Task: estimate the hybrid DFT (HSE06) result for KLaTeS [R3m, no. 160].
Answer: computed electronic band gap 2.3 eV

Q: What does GW (G0W0 from r²SCAN) give for ordered MgSe0.75S0.25 [R3m, no. 160]?
A: The computed electronic band gap is 4.7 eV.

Q: What does LC-ωPBE give for Ag2PdO2 [Immm] (on the r2SCAN structure)?
A: The computed electronic band gap is 6.3 eV.

Task: estimate the hybrid DFT (HSE06) result for K2SnF6·H2O [Fddd, no. 70].
Answer: computed electronic band gap 6.5 eV

Q: What does hybrid DFT (HSE06) give for Ba2PN3 [Cmce, no. 64]?
A: The computed electronic band gap is 2.5 eV.

Q: What does r²SCAN+SOC give for L10 NiPt [P4/mmm, no. 123] (+1.5% shear strain between [001] and [100])?
A: The computed electronic band gap is 0.0 eV.
In the lab, unstrained Pt0.5Ni0.5 (alloy, disordered fcc, Fm-3m) shows a band gap of 0 eV (a metal, no gap).

Task: estimate the hybrid DFT (HSE06) result for Pd2NiPtSi2 [Pmm2, no. 25] (3 + 3 superlattice).
Answer: computed electronic band gap 0.0 eV

Task: estimate the r²SCAN+rVV10 result for TiSn2Se6 [C2/m] (-1.2% uniaxial strain along [010]) (remark: doubtful: the gap is so narrow that the bands may be crossed or inverted).
Answer: computed electronic band gap 0.0 eV

Task: estimate the HISS result for La2NiInC [P4/mmm, no. 123].
Answer: computed electronic band gap 0.0 eV

Q: What does r²SCAN+rVV10 give for monocalcium aluminate [P21/m, no. 11]?
A: The computed electronic band gap is 5.7 eV.

Q: What does hybrid DFT (HSE06) give for CrTa4NbB6 [P2/m, no. 10]?
A: The computed electronic band gap is 0.0 eV.

Task: estimate the GW (G0W0 from r²SCAN) result for thortveitite-type calcium pyroarsenate.
Answer: computed electronic band gap 7.0 eV

Task: estimate the hybrid DFT (HSE06) result for rubidium hexachlorostannate [Fm-3m, no. 225].
Answer: computed electronic band gap 3.8 eV
When Rb2SnCl6 (Fm-3m) is measured, the optical gap is 4.42 eV (powder, diffuse reflectance).

Q: What does hybrid DFT (HSE06) give for SrLaTi2O5N [Pc, no. 7]?
A: The computed electronic band gap is 2.8 eV.

Q: What does r²SCANh give for RbNaS [P-6m2, no. 187]?
A: The computed electronic band gap is 2.9 eV.

Q: What does DFT (PBEsol) give for Rh2Pd3 [R-3m, no. 166] (at 4 GPa)?
A: The computed electronic band gap is 0.0 eV.

Q: What does evGW0@r²SCAN give for Cs2MgI2Br2 [I4/mmm]?
A: The computed electronic band gap is 5.8 eV.

Task: estimate the r²SCAN+U result for SrV3O7 [Pmmn, no. 59].
Answer: computed electronic band gap 2.2 eV

Task: estimate the hybrid DFT (HSE06) result for NpPS [Cm].
Answer: computed electronic band gap 0.2 eV

Q: What does DFT (r2SCAN) give for Y11Ir5O28 [P1]?
A: The computed electronic band gap is 0.0 eV.

Task: estimate the DFT (r2SCAN) result for MgHf5Ir6 [Immm, no. 71].
Answer: computed electronic band gap 0.0 eV

Q: What does hybrid DFT (HSE06) give for La4Ti5Te3O24 [P1, no. 1]?
A: The computed electronic band gap is 3.3 eV.

Task: estimate the hybrid DFT (HSE06) result for Na2Mn2Se3 [C2/c].
Answer: computed electronic band gap 3.0 eV

Q: What does hybrid DFT (HSE06) give for K2Cd2O3 [P21/c, no. 14]?
A: The computed electronic band gap is 1.9 eV.

Task: estimate the hybrid DFT (HSE06) result for Cu2GeTeSe2 [Imm2, no. 44].
Answer: computed electronic band gap 0.5 eV

Q: What does DFT (r2SCAN) give for Rh2SnSb [P21/m, no. 11]?
A: The computed electronic band gap is 0.0 eV.

Task: estimate the hybrid DFT (HSE06) result for LaRhGeO [P4/nmm, no. 129].
Answer: computed electronic band gap 0.0 eV

Task: estimate the hybrid DFT (HSE06) result for BaAg2Cl8 [I422].
Answer: computed electronic band gap 1.6 eV

Q: What does DFT (r2SCAN) give for RbAg2RhF6 [R-3, no. 148] (+1.6% biaxial strain in the (11-20) plane, other dimensions held)?
A: The computed electronic band gap is 2.1 eV.

Task: estimate the hybrid DFT (HSE06) result for CoSnAs [Pmn21, no. 31].
Answer: computed electronic band gap 0.0 eV

Task: estimate the hybrid DFT (HSE06) result for Rb3Tm2ScTe6 [C2/m, no. 12] (remark: 4f levels left out).
Answer: computed electronic band gap 1.8 eV

Task: estimate the DFT (r2SCAN) result for Ba4CuNb3O12 [Im-3m, no. 229].
Answer: computed electronic band gap 0.2 eV